Simulation summary

[HSE06 hybrid DFT] CrO3V (space group P1): theoretical Eg^dir = 2.15 eV
[HSE06 hybrid DFT] LiMo2O8ScW (space group Cmc21): magnetization M = 0.0 μB/atom
[r2SCAN meta-GGA] Nb2O7Sn (space group C2/c): theoretical Eg^dir = 3.46 eV
[r2SCAN meta-GGA] Co3B (space group Pnma), (101) surface: γ_surf = 2.6 J m-2
[r2SCAN meta-GGA] MoO6Sr3 (space group P21/c): zz component of the Mo electric-field-gradient tensor in its principal axis system = 2.03 ×10²¹ V/m², ηQ(Mo) = 0.79, absolute value of the nuclear quadrupole coupling constant of molybdenum = 1.08 MHz, highest NQR transition frequency for Mo = 0.296 MHz
[r2SCAN meta-GGA] Sc2Pd3In (space group P-3m1): bulk elastic modulus = 127 GPa
[r2SCAN meta-GGA] Cu3MnS2Se2 (space group Cmm2): square root of the a-axis mean-square displacement of Cu at 298 K = 0.124 angstrom, rms displacement of Cu along the b axis at 298 K = 0.127 angstrom, rms thermal displacement of Cu atoms parallel to c at 298 K = 0.126 angstrom, square root of the a-axis mean-square displacement of Mn at 298 K = 0.095 angstrom, rms displacement of Mn along the b axis at 298 K = 0.097 angstrom, rms thermal displacement of Mn atoms parallel to c at 298 K = 0.096 angstrom
[r2SCAN meta-GGA] Co5Ga2Ti (space group I4/mmm): avg. Im ε_inter for λ from 800 to 2500 nm = 33
[r2SCAN with HSE06 band edges] hexagonal lanthanum(III) oxide, interstitial P atom (P_i), in the growth that favours it most: formation energy E_f of the defect with charge -2 for a Fermi level at the top of the valence band = 11.82 eV, formation energy E_f of the defect with charge -3 for a Fermi level at the top of the valence band = 14.51 eV
[MGGAC] Br2H2Hf2OTe (space group Pm): CBM effective mass = 0.88 m₀
[r2SCAN+rVV10 with HSE06 band edges] Cu2CdGeTeSe3 (space group Cm), Te vacancy, in the growth that favours it most (remark: further charges may be stable): formation energy with the Fermi level at midgap = 1.65 eV
[DFT (PBEsol)] Mn2Sn2Yb (space group I4/mmm) (remark: not the ground state): lowest zone-center optical phonon frequency (negative if imaginary) = 67.50 1/cm
[HSE06 hybrid DFT] wurtzite AlN (space group P63mc), C on N's site next to a vacancy of N: acceptor ionization energy (0/-1) = 4.68 eV, E_CBM - E(0/-1) = 0.92 eV, E(-1/-2) - E_VBM = 5.18 eV, E_CBM - E(-1/-2) = 0.42 eV
[r2SCAN meta-GGA] GdO9Ta3(10-1) surface (space group P21/m), outermost layer Gd, subsurface 2 O: perpendicular relaxation of the outermost gadolinium atoms away from the slab's central plane = -0.22 angstrom
[derived from VASP (r2SCAN) and from the RPA on formation and cohesion (on r2SCAN's orbitals)] CaGe2Ru2 (space group I4/mmm): ΔEf(RPA) − ΔEf(DFT) = 0.08 eV per atom
[r2SCAN+U] CaNiO8Pd3 (space group R-3m): maximum sphere-projected spin moment = 1.72 μB
[r2SCAN+rVV10] P4mm PbTiO3(100) on P63mc MgTe(11-20): ideal work of separation = 0.82 J m-2, minimum distance across the interface d_min = 2.06 angstrom, interface dipole (ID) = -1.73 eV
[r2SCAN + SOC] AgIn2SbTe2 (space group I-4m2), electrons (remark: The undoped crystal's own electrons and holes change the coefficient by 10 μV/K or more up to 10¹⁸ per cm³ at 300 K, up to 10¹⁸ at 600 K and up to 10¹⁹ at 900 K, and the second set's often at heavier doping and lower temperature too. Those values hang on the gap, and on giving electrons and holes the same relaxation time. r2SCAN usually makes a gap too narrow. HSE06 gives these bands a gap of 0.28 eV): S at carrier concentration 1e+18 cm⁻³ and T = 300 K = -91 uV/K, S at carrier concentration 1e+19 cm⁻³ and T = 300 K = -45 uV/K
[HSE06 hybrid DFT] AgAlCdTe3 (space group Cm): theoretical band-gap energy = 1.3 eV
[r2SCAN meta-GGA] ordered La2Sn0.5Si0.5 (space group P-1): E_f = -0.6 eV per atom
[r2SCAN meta-GGA] C14 Laves phase Mn2Th: site magnetic moment (max.) = 3.81 μB, net magnetization = 0.03 T, magnitude of the spin polarization at the Fermi level = 1 %, ferromagnetic stabilization energy relative to the lowest competing magnetic order = -136 meV per magnetic atom
[vdW-DF3-opt1] BaZrIr (space group P4/nmm), (100) surface, 7.0 Å film: vacuum work function = 3.0 eV
[r2SCAN meta-GGA] ErBi2O4Cl (space group P4/mmm): mean atomic volume = 17 Å³ per atom [experiment: volume = 16.37 Å³/atom (diffraction)]
[r2SCAN meta-GGA] FeGe4La2Pt3 (space group P-4m2): E_f = -0.9 eV per atom
[r2SCAN+rVV10 with HSE06 band edges] vertical molybdenum disulfide/molybdenum diselenide heterostructure of monolayers: conduction-band edge of MoS2 above that of MoSe2 = -0.346 eV
[DFT (PBEsol)] A-type yttrium(III) oxide (space group P-3m1), +1.8% shear strain between [0001] and [11-20]: strain energy = 1.169 meV per atom, tangential stress = 1.569 GPa
[r2SCAN+rVV10] hexagonal Ti3Se4(10-10)/cubic titanium nitride (100) interface: minimum distance across the interface d_min = 1.99 angstrom
[r2SCAN meta-GGA] C4NTa5 (space group I4/m): bulk elastic modulus = 331 GPa
[r2SCAN + SOC] S2SrTe (space group C2/c), p-type transport (remark: The undoped crystal's own electrons and holes change the coefficient by 10 μV/K or more up to 10¹⁹ per cm³ at 900 K, and the second set's often at heavier doping and lower temperature too. Those values, of which some even have their sign reversed, hang on the gap, and on giving electrons and holes the same relaxation time. r2SCAN usually makes a gap too narrow. HSE06 gives these bands a gap of 1.45 eV): S at carrier concentration 1e+18 cm⁻³ and T = 600 K = 758 uV/K, S at carrier concentration 1e+19 cm⁻³ and T = 600 K = 566 uV/K, S at carrier concentration 1e+20 cm⁻³ and T = 600 K = 368 uV/K, S at carrier concentration 1e+21 cm⁻³ and T = 600 K = 169 uV/K
[AMSET (on r2SCAN's bands)] calcium orthoplumbate (Ca2PbO4) (space group Pbam): electron drift mobility in the photodiode = 83.9 cm² V⁻¹ s⁻¹, μh (photodiode) = 6.6 cm² V⁻¹ s⁻¹
[r2SCAN+U] Rb2Ca2NpO6 (space group C2/m): absolute value of the nuclear quadrupole coupling constant of calcium = 3.34 MHz, highest NQR transition frequency for Ca = 0.714 MHz
[r2SCAN meta-GGA] AgS7SiY3 (space group P63), at 600 K: median mean free path Λ of thermal energy carriers = 8.5 nm, thermal-conductivity-weighted median phonon group velocity = 2.5 km s⁻¹, median lifetime of heat-carrying phonons = 3.4 ps